| Compound | Space group | System | Theory | Remark | Result | expt. |
|---|---|---|---|---|---|---|
| AlSc2FeO6 | Pmn2_1 | - | r2SCAN+U | - | net moment 0.00 μB per atom | - |
| CuCs3C4 | R-3m | - | DFT (r2SCAN) | - | density 3.49 g/cm³; energy above competing phases 252 meV/atom; cohesive energy 4.34 eV/atom | - |
| NiCo2B3 | Cmcm | - | DFT (r2SCAN) | - | density 7.49 g/cm³; energy above competing phases 15 meV/atom; cohesive energy 5.71 eV/atom; states at Fermi level 0.38 per eV per atom | - |
| CdPb2Cl6 | Pmc2_1 | - | r2SCAN+rVV10 | - | density 5.81 g/cm³; energy above competing phases 68 meV/atom; cohesive energy 3.10 eV/atom | - |
| Ti2O3 | Immm | - | DFT (r2SCAN) | - | volume 10.5 Å³ per atom | Ti2O3 (R-3c): volume = 10.53 Å³/atom (diffraction) |
| PdCo | R-3m | uniaxially strained by +2.25% along [0001] | DFT-PBE | - | net moment 1.08 μB per atom | unstrained PdCo (phase not stated): saturation moment per atom = 1.16 μB |
| GaInHgTe4 | I-4 | - | r2SCAN with spin-orbit coupling | - | share of the conduction edge's spins on one axis in r2SCAN 50 %; overall share of the conduction edge's spins on one axis in r2SCAN 50 %; valley splitting of the valence edge in r2SCAN 0.000 meV | - |
| NbTa2C3 | I4/mmm | - | DFT-PBEsol | - | lowest optical phonon at the zone centre (negative if imaginary) 137.0 cm⁻¹; resistivity from phonons at 300 K (in the basal plane) 14.11 μΩ cm; resistivity from phonons at 300 K (along c) 29.93 μΩ cm; electron-phonon coupling constant λ 0.630; electrons' mean free path at 300 K 5.703 nm | - |
| CoBa2SbO6 | C2/c | pH: 7 | a Pourbaix diagram (r2SCAN+U, with tabulated energies of ions and oxides) | - | driving force to decompose in water at pH 7 and 1.23 V 0.27 eV per atom; share of its atoms other than O and H that dissolve or leave as gas at pH 7 and 1.23 V 50 %; volume of the solids with oxygen that it turns into at pH 7 and 1.23 V, over its own 0.5 | - |
| zinc-blende GaN | - | - | DFT-PBEsol | - | mean lattice thermal conductivity at 300 K 201.8 W/(m K); mean lattice thermal conductivity at 300 K with a single isotope of each element 282.0 W/(m K) | GaN (hexagonal, P63mc): thermal conductivity = 210 W/(m K) |
| Mn3O2(PO4)2 | P-1 | - | r2SCAN+U | - | volume 11.2 Å³ per atom | - |
| antifluorite Rb2S | Fm-3m | - | DFT-PBE | - | volume 40.0 Å³ per atom | volume = 37.31 Å³/atom (diffraction) |
| MnSeO3 | P-31m | - | r2SCAN+U | - | density 3.13 g/cm³ | - |
| SnNa | P4/mmm | - | WC | doubtful: the k-mesh, or the interpolation on it, may be too coarse | density of states within about 0.2 eV of the Fermi level 0.446 states/eV per atom | - |
| POI3 | C2/m | - | rev-vdW-DF2 | - | density 4.09 g/cm³; energy above competing phases 95 meV/atom | - |
| SnEu2 | P6_3/mmc | - | r2SCAN+rVV10 | - | density 7.45 g/cm³; energy above competing phases -55 meV/atom; cohesive energy 3.53 eV/atom; states at Fermi level 0.43 per eV per atom | - |
| hexagonal diamond Si | P63/mmc | +2.25% shear strain between [1-100] and [11-20] | GFN1-xTB (tight binding) | - | lowest optical phonon at the zone centre (negative if imaginary) 90.14 cm⁻¹ | - |
| ThSiO4 | I41/a | - | PBE0 | - | energy of formation -3.46 eV per atom | ThSiO4 (I41/amd): formation enthalpy = -2118 kJ/mol (by oxide melt solution calorimetry) |
| RbSrAs | P63/mmc | element: Sr | PET-OMAD, harmonic (on a structure that the potential relaxed and DFT didn't) | - | lowest optical phonon at Γ (negative if imaginary) by a learned potential 63 cm⁻¹; highest phonon at Γ without the LO shift by a learned potential 135 cm⁻¹; lowest phonon among the waves that double the cell (negative if imaginary) by a learned potential -22 cm⁻¹; most imaginary phonon (negative, or 0 if there is none) by a learned potential -22 cm⁻¹; top of the phonon spectrum by a learned potential 162 cm⁻¹ | - |
| AlGaO3 | R-3 | - | DFT (r2SCAN) | - | density 5.30 g/cm³; energy above competing phases 13 meV/atom; cohesive energy 5.68 eV/atom | - |
| LaLuSe3 | Cmcm | - | r2SCAN+rVV10 | - | density 6.94 g/cm³; energy above competing phases -10 meV/atom; cohesive energy 5.63 eV/atom | - |
| Ga2TlNaSe4 | I422 | - | r2SCAN+rVV10 | - | density 5.82 g/cm³; energy above competing phases 9 meV/atom; cohesive energy 3.37 eV/atom | - |
| YScTa2O8 | P2 | - | DFT (LDA) | - | hole mass (harmonic mean over directions) 2.012 m_e | - |
| KZnP | P63/mmc | - | DFT (r2SCAN) | - | density 3.10 g/cm³; energy above competing phases -106 meV/atom; cohesive energy 2.50 eV/atom | - |
| fluorite-type PtGa2 | Fm-3m | +2.25% shear strain between [110] and [001] | DFT-PBE | - | lowest optical phonon at the zone centre (negative if imaginary) 153.1 cm⁻¹ | - |
| Sn3PdIr2Y3 | P-62m | - | DFT (r2SCAN) | - | density 9.69 g/cm³; energy above competing phases 15 meV/atom; cohesive energy 5.42 eV/atom; states at Fermi level 0.38 per eV per atom | - |
| BiLi2SeBr3 | R3m | - | r2SCAN+D4 | - | density 4.57 g/cm³; energy above competing phases 30 meV/atom | - |
| CaF2 | Fm-3m | -1.5% biaxial strain in the (001) plane | PET-OMat-S (machine-learned potential) | - | volume 13.7 Å³ per atom | unstrained CaF2 (Fm-3m): volume = 13.58 Å³/atom (diffraction) |
| BaSiOS2 | P2_12_12_1 | - | DFT-PBE | - | density 3.30 g/cm³; energy above competing phases 9 meV/atom; cohesive energy 5.12 eV/atom | - |
| Rh2Mg4H11 | P4mm | - | isotropic Eliashberg theory in PBEsol | - | superconducting temperature by isotropic Eliashberg theory 9.3 K | - |
| RhLi3 | P6/mmm | - | r2SCAN+D4 | - | density 3.71 g/cm³; energy above competing phases 52 meV/atom; states at Fermi level 0.28 per eV per atom | - |
| Ba2NF | Cccm | - | DFT (r2SCAN) | - | energy of formation -1.94 eV per atom | - |